Experimental results

According to lab measurements, MnBe2 (MgZn2 type, P63/mmc, Z = 4) has a volume of the conventional unit cell of 107.1 Å³.

According to lab measurements, Ca (β, hcp (A3), P63/mmc, 2 atoms per cell) has a volume of the conventional unit cell of 88.72 Å³.

In the laboratory, Ba3Zn3TeP2O14 (P321, Z = 1, 293 K, diffraction) shows a volume of the conventional unit cell of 328.5 Å³.

According to lab measurements, DyCrO3 (Pnma, 20 atoms per cell, diffraction) has a volume of the conventional unit cell of 220.2 Å³.